## BaYFe2O5 (Pmma, 18 atoms per cell, diffraction)
Measured results
cell volume: 232 Å³

## LiZnAsH2O5 (Pna21, 40 atoms per cell, 293 K, diffraction)
Measured results
cell volume: 465.4 Å³